{"compound": "CeI6LiRb2", "space_group": "Fm-3m, cubic", "method": "HSE06 hybrid DFT", "sizes of the largest moments within atomic spheres (Ce) [μB]": 1.00}
{"compound": "VCl2F2", "space_group": "P2/c", "method": "HSE06 hybrid DFT", "sizes of the largest moments within atomic spheres (V) [μB]": 0.83}
{"compound": "nickel carbonate", "space_group": "Pna21, orthorhombic", "method": "HSE06 hybrid DFT", "sizes of the largest moments within atomic spheres (Ni) [μB]": 1.72, "measured": "NiCO3 (R-3c): ordered moment = 1.9 μB (for Ni, at 4.5 K, by neutron diffraction, on a powder)"}
{"compound": "Am2CoO4", "space_group": "P-1, triclinic", "method": "HSE06 hybrid DFT", "sizes of the largest moments within atomic spheres (Am) [μB]": 5.43, "sizes of the largest moments within atomic spheres (Co) [μB]": 2.50, "sizes of the largest moments within atomic spheres (O) [μB]": 0.14}
{"compound": "AgF6Rb2", "space_group": "I4/mmm, tetragonal", "method": "HSE06 hybrid DFT", "sizes of the largest moments within atomic spheres (Ag) [μB]": 0.37, "sizes of the largest moments within atomic spheres (F) [μB]": 0.24}
{"compound": "Mo2Na3O6Sc", "space_group": "C2/m, monoclinic", "method": "HSE06 hybrid DFT", "sizes of the largest moments within atomic spheres (Mo) [μB]": 1.68}
{"compound": "Mg30NiO32Sr", "space_group": "P4/mmm, tetragonal", "method": "HSE06 hybrid DFT", "sizes of the largest moments within atomic spheres (Ni) [μB]": 1.71}
{"compound": "LaO6U2", "space_group": "P21, monoclinic", "method": "HSE06 hybrid DFT", "sizes of the largest moments within atomic spheres (U) [μB]": 1.62}